{"compound": "Nd3PbN", "space_group": "Pm-3m, #221", "method": "DFT (r2SCAN)", "net magnetic moment μ [μ_B/atom]": 2.20}
{"compound": "SrFeOSe", "space_group": "Cmc2_1, #36", "method": "DFT (r2SCAN)", "net magnetic moment μ [μ_B/atom]": 0.00}
{"compound": "Y2NiMnO6", "space_group": "C2/m", "method": "r²SCAN+U", "net magnetic moment μ [μ_B/atom]": 0.50, "lab value": "Y2NiMnO6 (P21/c): saturation moment per atom = 0.497 μB (polycrystal, 5 K, magnetization up to 5 T)"}
{"compound": "Ti2PdCuGa2", "space_group": "P-6m2, #187", "method": "DFT (r2SCAN)", "net magnetic moment μ [μ_B/atom]": 0.29}
{"compound": "Cu2CoO4", "space_group": "Fd-3m, #227", "method": "r²SCAN+U", "net magnetic moment μ [μ_B/atom]": 0.14}
{"compound": "FePt8Ga7Sn8", "space_group": "F-43m, #216", "method": "DFT (r2SCAN)", "remark": "the magnetic order is undecided", "net magnetic moment μ [μ_B/atom]": 0.00}
{"compound": "Mg2AlN2", "space_group": "P-3m1", "method": "r²SCAN+rVV10", "net magnetic moment μ [μ_B/atom]": 0.00}
{"compound": "HfMoAl", "space_group": "Amm2, #38", "method": "DFT (r2SCAN)", "net magnetic moment μ [μ_B/atom]": 0.00}